At the HSE06 hybrid DFT level, CrPoI in P-3m1, No. 164 shows a calculated least direct gap of 1.62 eV.
According to HSE06 hybrid DFT, YBaCsCl6 in P-31c, No. 163 has a calculated least direct gap of 6.84 eV and a calculated band gap with spin-orbit coupling of 6.83 eV.
According to HSE06 hybrid DFT, gamma-manganese monoselenide has a calculated least direct gap of 3.33 eV. As measured, MnSe (P63mc) has a band gap of 3.5 eV (nanostructure, optical gap).
At the HSE06 hybrid DFT level, C8H7KO2Se in P2_1/c, No. 14 shows a calculated least direct gap of 3.91 eV and a calculated band gap with spin-orbit coupling of 3.87 eV.
At the r2SCAN+rVV10 level, Ga2LiNaSe4 in I-4, No. 82 shows a calculated least direct gap of 2.57 eV.
According to HSE06 hybrid DFT, RbNbO3 in Cc has a calculated least direct gap of 5.01 eV.
According to HSE06 hybrid DFT, K2Zn2O3 in P21/c has a calculated least direct gap of 3.15 eV.
According to HSE06 hybrid DFT, Ca3SiN3F in C2/c, No. 15 has a calculated least direct gap of 3.69 eV and a calculated band gap with spin-orbit coupling of 3.64 eV.
According to HSE06 hybrid DFT, In3TlBr8 in C2/m, No. 12 has a calculated least direct gap of 3.35 eV, a calculated band gap with spin-orbit coupling of 3.30 eV and a calculated least direct gap with spin-orbit coupling of 3.31 eV.
At the GW (G₀W₀@r2SCAN) level, distrontium zinc disilicate in P-42_1m, No. 113 shows a calculated least direct gap of 7.50 eV, a quasiparticle weight at valence top of 0.80, a quasiparticle weight at conduction bottom of 0.86, a calculated band gap with spin-orbit coupling of 7.08 eV and a calculated least direct gap with spin-orbit coupling of 7.49 eV.
According to HSE06 hybrid DFT, AlAgSiO4 in R3c, No. 161 has a calculated least direct gap of 4.23 eV and a calculated band gap with spin-orbit coupling of 4.13 eV.
At the r2SCAN meta-GGA level, Cu2BaGeSe2S2 in P3_121, No. 152 shows a calculated least direct gap of 1.16 eV.
At the HSE06 hybrid DFT level, FrSbS2 in C2/c, No. 15 shows a calculated least direct gap of 2.60 eV, a calculated band gap with spin-orbit coupling of 2.56 eV and a calculated least direct gap with spin-orbit coupling of 2.56 eV.
At the r2SCAN meta-GGA level, PaEuSr2O6 in C2/m, No. 12 shows a calculated least direct gap of 0.59 eV and a calculated band gap with spin-orbit coupling of 0.46 eV.
According to HSE06 hybrid DFT, NaK2As2 in C2/c, No. 15 has a calculated least direct gap of 0.31 eV.
According to HSE06 hybrid DFT, C13H9CoNO5 in C2/c, No. 15 has a calculated least direct gap of 3.05 eV.
At the HSE06 hybrid DFT level, AgO2F in Cmcm, No. 63 shows a calculated least direct gap of 2.37 eV.
According to HSE06 hybrid DFT, Mg2RuH6 in Fm-3m has a calculated least direct gap of 4.53 eV and a calculated band gap with spin-orbit coupling of 4.47 eV.
At the HSE06 hybrid DFT level, barium metaniobate in P-31m, No. 162 shows a calculated least direct gap of 5.18 eV and a calculated band gap with spin-orbit coupling of 4.94 eV. When BaNb2O6 (C2221) is measured, the band gap is 3.84 eV (powder, diffuse reflectance).
According to HSE06 hybrid DFT, PtAg2Br8 in C2/m, No. 12 has a calculated least direct gap of 2.02 eV, a calculated band gap with spin-orbit coupling of 1.84 eV and a calculated least direct gap with spin-orbit coupling of 1.98 eV.
At the HSE06 hybrid DFT level, CdHgI2 in R3m, No. 160 shows a calculated least direct gap of 2.66 eV, a calculated band gap with spin-orbit coupling of 2.45 eV and a calculated least direct gap with spin-orbit coupling of 2.64 eV.
At the HSE06 hybrid DFT level, Be2KPH2 in Cmcm, No. 63 shows a calculated least direct gap of 3.53 eV and a calculated band gap with spin-orbit coupling of 3.34 eV.
At the HSE06 hybrid DFT level, cotunnite hafnium(IV) oxide shows a calculated least direct gap of 4.98 eV and a calculated band gap with spin-orbit coupling of 4.92 eV. In the lab, HfO2 (monoclinic, P21/c) shows a smallest direct gap of 5.61 eV (powder, 300 K, diffuse reflectance) and a band gap of 5.7 eV.
At the HSE06 hybrid DFT level, NaTl2Br3 in Immm shows a calculated least direct gap of 3.37 eV, a calculated band gap with spin-orbit coupling of 2.77 eV and a calculated least direct gap with spin-orbit coupling of 3.14 eV.
According to HSE06 hybrid DFT, InN3H9Cl3 in P-1, No. 2 has a calculated least direct gap of 5.51 eV and a calculated band gap with spin-orbit coupling of 5.49 eV.
According to HSE06 hybrid DFT, NbCo2S3 in P2_1/m, No. 11 has a calculated least direct gap of 0.28 eV.
At the r2SCAN meta-GGA level, Mg4SrO5 in Pmmn, No. 59 (non-spin-polarized) shows a calculated least direct gap of 4.04 eV.
According to r2SCAN meta-GGA, Mg2Ge2As3P in C2 has a calculated least direct gap of 1.46 eV.
At the HSE06 hybrid DFT level, C10H12O2 in P-1, No. 2 shows a calculated least direct gap of 6.49 eV and a calculated band gap with spin-orbit coupling of 6.39 eV.
At the r2SCAN meta-GGA level, TcSr2K3O6 in C2/m, No. 12 shows a calculated least direct gap of 0.45 eV.
According to revTPSS, monoclinic strontium chromate(VI) has a calculated least direct gap of 2.93 eV.
At the HSE06 hybrid DFT level, TlCs3Cl6 in P2_1/c, No. 14 shows a calculated least direct gap of 4.06 eV, a calculated band gap with spin-orbit coupling of 3.89 eV and a calculated least direct gap with spin-orbit coupling of 4.07 eV.